Calculated properties

Calculations on LuFeO3 (R-3c) with PET-OMat-S (machine-learned potential) yield a cell volume per atom of 11.3 Å³ per atom. In experiments on LuFeO3 (Pnma), the volume is 10.94 Å³/atom (diffraction).
Calculations on sodium lead manganese chloride (NaPbMnCl6) (C2) with r2SCAN+U+rVV10 yield a magnetic moment at the Mn site of 3.82 μB.
With HSE06 hybrid DFT, we obtain for CaCu4In (F-43m) (at 4 GPa) an electronic DOS in a window of about ±0.2 eV centered on the Fermi energy of 0.324 states/eV per atom.
Calculations on holes in half-Heusler ErNiSb (F-43m) with r2SCAN+SOC (remark: The undoped crystal's own electrons and holes change the coefficient by 10 μV/K or more up to 10¹⁹ per cm³ at 600 K and up to 10²⁰ at 900 K, and the second set's often at heavier doping and lower temperature too. Those values hang on the gap, and on giving electrons and holes the same relaxation time. In the DFT code and without spin-orbit coupling, HSE06 gives these bands a gap of 0.42 eV) yield a maximum PF/τ at 300 K of 9.9 ×10¹⁰ W/(m K² s), a maximum PF/τ at 600 K of 28 ×10¹⁰ W/(m K² s) and a maximum PF/τ at 900 K of 48 ×10¹⁰ W/(m K² s).
With r2SCAN meta-GGA, we obtain for a neutral Hg vacancy in TbHg (Pm-3m) (Hg-rich) an E_f of 1.78 eV.
Calculations on a neutral interstitial H atom in 2H-VSe2 (supercell of 24 atoms) with rVV10 (remark: doubtful: the moment doesn't fit the electron count, so bands are partly filled on this k-mesh) yield an electronic DOS in a window of about ±0.4 eV centered on the Fermi energy of 0.417 states/eV per atom, a spin polarisation in the vicinity of the Fermi level of -26.08 %, a net spin magnetic moment per cell of 6.269 μB and a maximum local spin moment of 0.916 μB.
With r2SCAN+D3(BJ), we obtain for a 2D sheet of 1T-NbTe2 (4 ML) a cleavage energy of 0.47 J/m2.
With r2SCAN meta-GGA, we obtain for CaGeSi (R-3m) a stiffness matrix element C11 of 127 GPa, a stiffness matrix element C12 of 50.3 GPa, a stiffness matrix element C13 of 30.6 GPa, a stiffness matrix element C33 of 94.3 GPa, a stiffness matrix element C44 of 45.2 GPa and a stiffness matrix element C14 of 13.2 GPa.
With r2SCAN meta-GGA, we obtain for the Sc-Fe-Co compound Sc3FeCo2 (P4/mmm) a formation energy of -0.17 eV per atom.
With r2SCAN meta-GGA, we obtain for ordered Hg0.25Zn0.75O (Pmn2_1) a heat capacity per unit mass at 300 K of 0.360 kJ/(kg K).
Calculations on Sn2PO4 (C2) with r2SCAN+rVV10 yield a Sn-site V_zz of -24.2 ×10²¹ V/m², a η of the EFG at Sn of 0.92, a P-site V_zz of 0.23 ×10²¹ V/m² and a η of the EFG at P of 0.75.
With r2SCAN meta-GGA, we obtain for the V-Pd-Sn compound V2Pd8Sn (C2/m) a formation energy of -0.33 eV per atom.
Calculations on the (112) surface of Hf3SiO8 (I-42m) (ending in 3 O over O and Hf3Si, from the bulk band edges) with HSE06 hybrid DFT yield a surface electron affinity (EA) of 3.07 eV.
With r2SCAN+rVV10, we obtain for AgIn3As2Te2 (P-4m2) a lightness (L*) of 67, a CIE 1976 a* coordinate of -2, a CIE 1976 b* coordinate of 3 and a colour coordinate C* (CIELAB) of 3.
With r2SCAN meta-GGA, we obtain for rock-salt LiCl (Fm-3m) an electron Fröhlich coupling constant of 3.10, a polaronic binding energy of a conduction electron of 161 meV, an effective mass of the electron polaron of 0.91 m0, a hole Fröhlich parameter α_h of 7.64 and a mean LO phonon frequency ω_LO of 50 meV.
Calculations on the Ag(110)–monolayer MoSi2N4 interface with r2SCAN+rVV10 with HSE06 band edges (remark: this method failed a lab check: a barrier's change between two contacts, against spectra) yield an electron barrier height of 0.072 eV and a hole barrier height of 2.305 eV.
Calculations on beryllium zinc telluride (BeZnTe2) (Pm) (ordered Pm structure with 50% unlike-atom pairs) with DFT (PBEsol) yield an energy difference ΔE with respect to the Pna21 ordered configuration of 10.98 meV per atom.
Calculations on Sc3Se2S (Immm) with r2SCAN, for the best-conducting or the mean polarisation yield a lowest plasmon energy (best-conducting or mean polarization) of 2.58 eV.
Calculations on barium indium telluride (Ba4InTe5) (I4) with r2SCAN+rVV10 yield a Ba-site V_zz of 2.10 ×10²¹ V/m², a η of the EFG at Ba of 0.68, a size of the Ba NMR quadrupolar coupling C_Q of 12.0 MHz, a highest zero-field quadrupole resonance frequency of the Ba nuclei of 6.44 MHz, an In-site V_zz of -5.37 ×10²¹ V/m² and a η of the EFG at In of 0.00.
Calculations on the Fe-Cu-Al compound FeCu3Al6 (P3m1) with r2SCAN meta-GGA yield a volume scaling exponent of the magnetic moment of 5.50 and a bulk modulus of 115 GPa.
With r2SCAN+rVV10 and r2SCAN, we obtain for In5As3Se3 (Pmm2) (remark: signs depend on the cell's orientation) a piezoelectric constant e15 of -0.14 C m⁻², a piezoelectric constant e24 of -0.23 C m⁻², a piezoelectric constant e31 of 0.01 C m⁻², a piezoelectric constant e32 of -0.09 C m⁻² and a piezoelectric constant e33 of -0.03 C m⁻².
Calculations on calcium platinum nickel oxide (Ca2PtNiO6) (R-3) with PBEsol+DMFT yield a maximum dynamically screened moment of a d shell in the paramagnetic state of 0.106 μB and a largest instantaneous d-shell magnetic moment of 1.244 μB.
Calculations on the Co(0001) (P6_3/mmc)/CdCN2(01-12) (R-3m) interface with r2SCAN+rVV10 with HSE06 band edges (remark: this method failed a lab check: a barrier's change between two metals on one substrate) yield an electron barrier height of 1.67 eV and a hole barrier height of 1.93 eV.
With r2SCAN meta-GGA, we obtain for the Ca-Sc-Pd compound CaScPd2 (P4/mmm) a density of states at the Fermi level of 0.53 per eV per atom.
Calculations on thallium copper bromide (TlCu2Br3) (Cmcm) with r2SCAN+rVV10 yield an E_hull of 28 meV per atom, a cohesive energy E_c of 3.04 eV per atom, a crystal density of 6.08 g/cc and a ΔE_f with SOC of -0.499 eV per atom.
With HSE06 hybrid DFT, we obtain for Tl2PbSiTe4 (I-42m) a computed smallest valence-to-conduction band separation at the same k-point of 1.18 eV, a computed E_g^SOC of 0.53 eV and a computed direct band gap with SOC of 0.67 eV.
With r2SCAN meta-GGA, we obtain for potassium protactinium fluoride (K3PaF7) (Cm) a mean atoms-in-molecules (AIM) basin volume for K of 19.6 Å³, a mean atoms-in-molecules (AIM) basin volume for Pa of 17.8 Å³ and a mean atoms-in-molecules (AIM) basin volume for F of 17.2 Å³.
Calculations on potassium neptunium oxide (K3NpO4) (P2/c) with r2SCAN meta-GGA yield a hole effective mass along c of 7.9 m0.
With HSE06 hybrid DFT, we obtain for magnesium lead tin telluride (MgPbSnTe3) (P3m1) (-3% uniaxial deformation along [0001]) an average strain perpendicular to the loading direction of 1.005 %.
With r2SCAN meta-GGA, we obtain for YAgAu3 (P21/m) a density of states at the Fermi level of 0.31 per eV per atom.
With r2SCAN meta-GGA, we obtain for the Y-Fe-Al compound Y4Fe3Al16 (P4/mmm) a crystal density of 3.87 g/cc, an energy above the lowest-energy combination of other phases of 44 meV per atom, a cohesive energy E_c of 4.21 eV per atom and a density of states at the Fermi energy of 0.32 per eV per atom.
Calculations on a native S interstitial in rock-salt MgS (Δμ at the growth limit of lowest defect ΔH_f) with r2SCAN with HSE06 band edges yield a formation energy for E_F in the middle of the band gap of 2.46 eV.